First-principles data

[DFT-r2SCAN] Sc6Ge2AsS3 in C2/m: interband imaginary permittivity ε″ at 0.5 eV = 3.1, interband imaginary permittivity ε″ at 0.75 eV = 8.3, interband imaginary permittivity ε″ at 1 eV = 10, interband imaginary permittivity ε″ at 1.25 eV = 12, interband imaginary permittivity ε″ at 1.5 eV = 13, interband imaginary permittivity ε″ at 2 eV = 13
[DFT-r2SCAN] Sc5SiO5 in C2/m: partial DOS of Sc 3d states at EF per eV and Sc atom = 0.35, partial DOS of Si 3p states at EF per eV and Si atom = 0.063, partial DOS of O 2p states at EF per eV and O atom = 0.020
[DFT-r2SCAN] AlTi in Pmma: lattice parameter a = 4.610 Å, cell parameter along the b axis = 2.854 Å, lattice parameter c = 4.868 Å, crystal density = 3.881 g/cc, mean distance to the closest neighbouring atom = 2.797 Å [lab value: b = 2.8, c = 4.9 Å (selected-area electron diffraction, on the paper's own axes); AlTi (P4/mmm): density 3.8 g/cm³]
[RPBE] MnP-type PdGe: formation energy from the elements = -0.43 eV/atom
[DFT-r2SCAN] Bi2O5S in P1 (remark: has imaginary modes): frequency of the most unstable phonon mode = -52 cm^-1, maximum phonon frequency = 1062 cm^-1, highest LO phonon frequency at Γ = 1062 cm^-1
[r2SCAN+SOC] MoTiHf2N2 in Amm2, B dopant on a N site (next to 4 Hf, 1 Mo and 1 Ti), 1 of 8 replaced (remark: doubtful: it includes the strain energy of another functional's geometry): substitution energy = 2.50 eV
[DFT-PBEsol] Ni5Fe3 in R-3m: V/N = 10.7 Å³/atom
[OFR2] Zr2WMoS8 in Pmm2: average DOS within approximately ±0.4 eV of the Fermi level = 0.554 states/eV per atom
[DFT-r2SCAN] TmRuSi in Pnma (remark: without LO-TO splitting): top zone-centre optical mode = 359 cm^-1
[PBEsol+D3(BJ)] CsCdCO3F in P-6m2 (remark: doubtful): directional harmonic mean hole mass ⟨1/mh*⟩⁻¹ = 5.091 mₑ
[DFT-PBEsol] Ca2LiGa3Al4 in P-4m2: V/N = 19.6 Å³/atom
[r2SCAN+SOC] melilite-type ZnCa2Ge2O7, hole-type charge carriers: 600 K Seebeck coefficient when doped to 1e+18 carriers per cubic centimeter = 790 μV/K, 600 K Seebeck coefficient when doped to 1e+19 carriers per cubic centimeter = 592 μV/K, 600 K Seebeck coefficient when doped to 1e+20 carriers per cubic centimeter = 394 μV/K, 600 K Seebeck coefficient when doped to 1e+21 carriers per cubic centimeter = 195 μV/K